Computed values

ThBi3 (space group Pm-3m) / r2SCAN+rVV10 / magnetic moment: 0.00 μB per atom
ScMgGe (space group P63/mmc) / DFT-r2SCAN / calculated band gap: 0.00 eV
Cu3Cd2Sn (space group P63/mmc) / DFT-r2SCAN / density: 8.97 g/cm³ / states at Fermi level: 0.22 per eV per atom
VPS$_4$ (space group C2/m) / r2SCAN+rVV10 / density: 2.83 g/cm³ / energy above competing phases: -8 meV/atom / cohesive energy: 4.14 eV/atom
LiYS$_2$ (space group R-3m) / DFT-r2SCAN / hole mass in the heaviest direction: 2.29 mₑ / holes' distance to the next band at their edge: 0.22 eV / least vertical distance from the electrons' band to the next, near its edge: 2.93 eV / holes' least distance to the next band, among the states near their edge: 0.07 eV / distance from the electrons' edge to the other spin's: 0.00 eV / distance from the holes' edge to the other spin's: 0.00 eV
HfTa$_2$C$_3$ (space group I4/mmm) / DFT-PBEsol / elastic constant C33: 715.3 GPa / elastic constant C44: 188.3 GPa / Poisson's ratio (Hill average): 0.213 / longitudinal speed of sound in a polycrystal: 6.598 km/s / transverse speed of sound in a polycrystal: 3.985 km/s / elastic Debye temperature: 584.0 K
PbS$_2$O$_3$ (space group P-1) / DFT-PBE / density: 4.92 g/cm³ / energy above competing phases: 87 meV/atom / cohesive energy: 4.11 eV/atom; vs measured: PbS2O3 (Pbca): density 5.18 g/cm³ (298 K)
NiF3 (space group Imma) / r2SCAN+U / calculated band gap: 0.00 eV
KNb$_2$Cl$_{11}$ (space group P-1) / r2SCAN+rVV10 / formation energy: -1.70 eV per atom
zinc-blende indium phosphide (space group F-43m), uniaxial strain ∥ [111]: +2.4% / DFT-PBE / volume: 26.8 Å³ per atom; vs measured: unstrained InP (F-43m): volume 25.27 Å³/atom (diffraction)
K$_4$OBr$_2$ (space group C2/m) / DFT-HSE06 / calculated band gap: 2.80 eV
WCu2Pt (space group P4/mmm) / DFT-PBEsol (remark: without LO-TO splitting) / highest zone-center phonon: 205 cm⁻¹